DFT results

Calculations on ordered YGe0.5Si0.5 in P21/m with r2SCAN yield a ⟨ε_2^inter⟩ (800–2500 nm) of 17.
With r2SCAN, we obtain for Ag2In8Ga in C2/m a principal component of the electric field gradient at the silver site of 3.82 ×10²¹ V/m², a silver electric field gradient (EFG) asymmetry parameter of 0.32, a principal component of the electric field gradient at the gallium site of 4.09 ×10²¹ V/m², a gallium electric field gradient (EFG) asymmetry parameter of 0.36, a magnitude of C_Q(Ga) of 16.9 MHz and a highest nuclear quadrupole resonance frequency of gallium of 8.63 MHz.
With r2SCAN, we obtain for Pd13As2 in P-1 a d_NN(Pd–As) of 2.39 Å and a minimum Pd–Pd interatomic distance of 2.67 Å.
Calculations on NaSrTmCl6 in P-31c with r2SCAN+rVV10 yield a principal component of the electric field gradient at the sodium site of 0.184 ×10²¹ V/m², a sodium electric field gradient (EFG) asymmetry parameter of 0.00, a magnitude of C_Q(Na) of 0.463 MHz, a highest nuclear quadrupole resonance frequency of sodium of 0.232 MHz, a principal component of the electric field gradient at the strontium site of 3.12 ×10²¹ V/m² and a strontium electric field gradient (EFG) asymmetry parameter of 0.00.
Calculations on LaAg3Al2 in P6/mmm with r2SCAN yield a bulk modulus B of 88 GPa.
With HSE06, we obtain for the V_O defect in bridgmanite (magnesium metasilicate) in Pnma (Wyckoff position 8d at (0.2, 0.55, 0.7)) a (2−/1−) thermodynamic transition level above the valence band edge of 6.93 eV and a (2−/1−) thermodynamic transition level below the conduction band edge of 1.00 eV.
Calculations on CoNiAl2 in P4/mmm with r2SCAN yield a net magnetization of 0.26 μB/atom.
Calculations on the (010) surface of CuIn2Se3Cl in Cm (6.1 Å film) with HSE06 yield a surface energy γ of 0.45 J/m^2.
Calculations on BaLu2O4 in Pnma with r2SCAN shifted to the HSE06 gap yield a refractive index n_a at 589 nm of 2.00, a refractive index along the b axis at 589 nm of 2.02 and a refractive index at 589 nm for light polarized along c of 2.00.
With r2SCAN, we obtain for FeNi5Zn4 in P4/mmm a color coordinate L* of 80, a CIELAB a* (+ red, − green) of 1, a CIELAB b* (+ yellow, − blue) of 7 and a CIELAB chroma C* of 7.
With r2SCAN, we obtain for HfRh3Ge2 in P63/mmc a shear elastic modulus of 76.4 GPa, an E-modulus of 204 GPa, a Poisson ratio of 0.34, a ρ of 11.6 g/cm³, a bulk modulus (K) of 206 GPa and a universal anisotropy index A^U of 0.08.
With r2SCAN, we obtain for Ca2CdOsO6 in R3 a n(Cd 4d) per atom summed over filled states of 9.9, a normalized first moment of the occupied Cd 4d projected density of states about E_F of -7.77 eV, a n(Os 5d) per atom summed over filled states of 5.0, a normalized first moment of the occupied Os 5d projected density of states about E_F of -5.24 eV, a n(O 2p) per atom summed over filled states of 5.1 and a normalized first moment of the occupied O 2p projected density of states about E_F of -3.52 eV.
Calculations on the V_O defect in CsCdP3O9 in Pnma (4c site (0.36, 0.25, 0.57), most favorable growth conditions for this defect) with r2SCAN with HSE06 band edges (remark: further charges may be stable) yield a ΔE_f(q = +1) with the Fermi energy at the VBM of -0.99 eV and a ΔE_f(q = 0) with the Fermi energy at the VBM of 1.07 eV.
With v2-sregTM, we obtain for the Zr_La defect in LaYBi in I4/mmm (1 in every 10 substituted) a near-Fermi-level density of states (DOS, window half-width ≈ 0.4 eV) of 0.959 states/eV per atom.
Calculations on NaCaLaBr6 in P3 (-1.5% (11-20) biaxial strain) with PBEsol (remark: without LO-TO splitting) yield a highest phonon wavenumber at q = 0 (without LO–TO splitting) of 155 cm-1.
Calculations on Zr6ZnIn5 in Cmmm with r2SCAN yield a bulk modulus B of 101 GPa.
Calculations on TiGeTe in P4/nmm with r2SCAN+rVV10 yield an interband contribution to ε_2 at 0.5 eV of 37, an interband contribution to ε_2 at 0.75 eV of 16, an interband contribution to ε_2 at 1 eV of 15, an interband contribution to ε_2 at 1.25 eV of 13, an interband contribution to ε_2 at 1.5 eV of 14 and an interband contribution to ε_2 at 2 eV of 17.
Calculations on SrAuGa6 in P4/mmm with HSE06 yield a near-Fermi-level density of states (DOS, window half-width ≈ 0.2 eV) of 0.216 states/eV per atom.
Calculations on a (110)-oriented surface of monocalcium gallate in Pna21 (a half layer of O termination above 2 O and Ga, from the bulk band edges) with HSE06 yield a surface ionization energy of 7.78 eV.
Calculations on the (001) surface of Pd3Be2I in I4/mmm with RPBE yield a H adsorption energy (RPBE) of 0.60 eV, a S adsorption energy (RPBE) of 1.66 eV and a hydrogen adsorption energy minus sulfur adsorption energy calculated with the RPBE functional of -1.05 eV.
With r2SCAN, we obtain for AgHgPS4 in I-4 a V/N of 24.5 A^3/atom.
Calculations on K2B12F12 in C2/c with r2SCAN yield a V/N of 12.8 A^3/atom.
Calculations on A-lanthanum sesquioxide with r2SCAN (remark: without LO-TO splitting) yield a highest phonon wavenumber at q = 0 (without LO–TO splitting) of 441 cm-1. Measurements on La2O3 (P-3m1) find a highest zone-centre phonon of 408 cm⁻¹ (single crystal, Raman spectroscopy).
Calculations on a K2PaF7(20-1)/SnO2(110) stack, lattice match 2 with r2SCAN+rVV10 yield a W_sep of 0.823 J/m^2, a minimum atom–atom distance between film and substrate of 2.15 Å and an interface dipole (ID) of -3.40 eV.